Computed values

Crystal	Symmetry	Case	Method	Remark	Result	observed
V₅Si₃/GaSb(001) Schottky junction	-	-	DFT-r2SCAN	-	energy per unit interface area 1.48 J/m^2	-
orthorhombic Fe₄CoPd₆Pt₇	Amm2	-	DFT-r2SCAN	-	mean atomic volume 14.4 Å^3/atom	-
NiGe/CdTe(001) Schottky junction	-	-	r2SCAN with HSE06 band edges	this method failed a lab check: a barrier's change between two contacts on one III–V crystal; this method failed a lab check: a barrier's change between two nitrides or other such compounds on Si or Ge	electron barrier height 0.54 eV; hole barrier height 0.70 eV	-
monoclinic Au₃Bi₂Sb₂	C2/m	-	r2SCAN+rVV10	-	width of the hyperbolic frequency range 0.00 eV; average interband contribution to Im(ε) in the 800–2500 nm range 52	-
monoclinic HfSe₃	P2₁/m	interstitial H (Hᵢ)	r2SCAN+rVV10 with HSE06 band edges	-	number of unpaired electrons (q = +1) 0.00; number of unpaired electrons (q = 0) 1	-
2H-WSe₂	-	substitutional Ge impurity at the Se site (GeSe)	r2SCAN+rVV10 with HSE06 band edges	-	ZPL energy for electron capture by the 0 charge state 1.03 eV; Franck–Condon shift for electron capture at charge 0 0.32 eV; ⟨ħω⟩ (e⁻ capture, initial q = 0) 21 meV; Huang–Rhys factor S (lower bound, electron capture, q = 0) 15.1; classical energy barrier to non-radiative electron capture by the defect in charge state 0 0.40 eV; peak photon energy emitted if electron capture by the 0 charge state is radiative 0.71 eV	-
orthorhombic Y₂Te₂S	Ibam	-	r2SCAN+rVV10	-	bulk-to-shear modulus ratio 2.54; longitudinal wave speed cL 4.17 km/s; shear-wave speed cs 2.12 km/s; Debye-averaged speed of sound 2.38 km/s; Debye temperature θD 230 K; theoretical minimum κL 0.49 W/(m·K)	-
CuP2	P21/c	(001) surface, 13.7 Å film	DFT-r2SCAN	-	valence band maximum below the vacuum level 5.41 eV	-
CsRbSeO3	P-3m1	-	DFT-r2SCAN	-	mean atomic volume 22.7 Å^3/atom	-
monoclinic ZnGeN₂	P2₁/c	-	DFT-r2SCAN	without LO-TO splitting	top zone-centre optical mode 787 cm-1	ZnGeN2 (Pna21): highest zone-centre phonon = 785.9 cm⁻¹ (single crystal, polarized micro-Raman)
tetragonal BaCaFe₂N₂	P4̄m2	-	DFT-r2SCAN	-	ρ_calc 4.93 g/cm3; E_hull (compound itself excluded from the hull) 77 meV/atom; E_coh 4.42 eV atom⁻¹; density of states at the Fermi level 0.01 per eV per atom	-
orthorhombic Y₁₁Zn₄Al₉	Cmmm	-	DFT-r2SCAN	-	resistivity × MFP, worst axis 52.5 ×10⁻¹⁶ Ω m²	-